crystal; symmetry; case; theory; remark; result; measured
cubic V3Zn; Pm-3m; (111)-layered antiferromagnetic order; DFT-LDA; -; calculated electronic band gap 0.00 eV; -
tetragonal SrSnS2; P4/mmm; -; r2SCAN meta-GGA; without LO-TO splitting; highest Γ-point phonon frequency 234 1/cm; -
tetragonal MgCdSSe (110); P4/mmm; film 10.9 angstroms in thickness; HSE06 hybrid DFT; -; calculated minimum direct band gap 1.795 eV; -
K2TeCl4; I4/mmm; -; r²SCAN+rVV10; -; "electric field gradient (EFG) Vzz at potassium nuclei 0.21 ×10²¹ V/m²; EFG asymmetry parameter η at the K site 0.00; modulus of the potassium nuclear quadrupole coupling e²Qq/h 0.308 MHz; highest zero-field quadrupole resonance frequency of the K nuclei 0.154 MHz; electric field gradient (EFG) Vzz at tellurium nuclei -162 ×10²¹ V/m²; EFG asymmetry parameter η at the Te site 0.00"; -
tetragonal MnNi7; I4/mmm; -; PET-OMat-S (machine-learned potential); -; "C44 126.8 GPa; Poisson's ratio from the Hill-averaged bulk and shear moduli 0.290; longitudinal wave velocity of the polycrystalline aggregate 5.866 km s⁻¹; speed of sound (shear waves, polycrystal) 3.188 km s⁻¹; elastic Debye temperature θD 475.7 K"; -
monoclinic CaCdTe2O8; P2/c; -; HSE06 hybrid DFT; -; calculated electronic band gap 3.45 eV; -
orthorhombic Mn5ZrO8; C222_1; -; r2SCAN meta-GGA; -; "largest atomic magnetic moment 4.04 μ_B; spontaneous magnetization 0.00 T; magnetic energy difference ΔE = E_other − EFM (lowest-energy other order) -66 meV per magnetic atom"; -
fluorite-type Al2Cu; -; -; DFT (PBEsol); -; incompressibility 102 GPa; Al2Cu (I4/mcm): bulk modulus = 113.4 GPa (4.2 K, ultrasonic pulse-echo)
LaS (100) [Fm-3m] on a HfGeO4 (001) [I4_1/a] substrate; -; -; r²SCAN+rVV10; this method failed a lab check: work of separation; work of separation W_sep 1.88 J/m^2; -
monoclinic C3H5N3S; P2_1/c; -; r²SCAN+rVV10 shifted to the HSE06 gap; -; "long-wavelength index of refraction 1.76; optical dielectric constant 3.11; refractive index at 589 nm 1.81; Δn (long-wavelength limit) 0.268; 589 nm birefringence 0.286; Abbe number Vd 25"; -
orthorhombic CaAu5Ge2; Immm; -; r2SCAN meta-GGA; elastically unstable; "elastic tensor component C44 -14.5 GPa; elastic tensor component C55 -5.1 GPa; elastic tensor component C66 15.5 GPa"; -
Rb2LiEuBr6; Fm-3m; -; r²SCAN+rVV10; -; atomic volume 32.8 Å³ per atom; -